In the gas phase, tantalum (Ta) has an ionization energy of 728 kJ/mol as a free atom.

The ionization energy of tungsten (W) is 759 kJ/mol.

For rhenium (Re), the ionization energy is 756 kJ/mol.

Osmium (Os) has an ionization energy of 814 kJ/mol.

The ionization energy of the iridium (Ir) atom is 865 kJ/mol.

The ionization energy of platinum (Pt) is 864 kJ/mol.

The measured ionization energy of gold (Au) is 890 kJ/mol.

Tables give the ionization energy of mercury (Hg) as 1007 kJ/mol.

The measured ionization energy of thallium (Tl) is 589 kJ/mol.

Lead (Pb)'s ionization energy is 716 kJ/mol.